Calculated properties

CrCo3 in P-6m2, hexagonal by OFR2 => energy of formation 0.11 eV per atom
CsRb5Te3 in Pnma by HSEsol => energy of formation -1.09 eV per atom
Sc3Mg6Ag in P21/m, monoclinic by r²SCAN => energy of formation -0.05 eV per atom
V6CrOs5 in Immm, orthorhombic by HSE06 => energy of formation -0.32 eV per atom
CdBi2 in C2/m by r2SCAN+rVV10 => energy of formation 0.09 eV per atom
monoclinic copper germanium sulphide by PBE => energy of formation -0.33 eV per atom [experiment: formation enthalpy = -214 kJ/mol (by electromotive force measurements)]
TiSi4TaC6 in P3m1, trigonal by r2SCAN+SOC => energy of formation -0.19 eV per atom
Fe3RuGa12 in Amm2 by r²SCAN => energy of formation -0.17 eV per atom
VPd5Zn in P4/mmm, tetragonal by r²SCAN => energy of formation -0.28 eV per atom
MgZn2AsClI2 in Pm, monoclinic by LDA => energy of formation -0.87 eV per atom
YAlPAs in R3m, rhombohedral by HSE06 => energy of formation -0.89 eV per atom
BaMgTl2Cl6 in R-3, rhombohedral by r²SCAN => energy of formation -1.97 eV per atom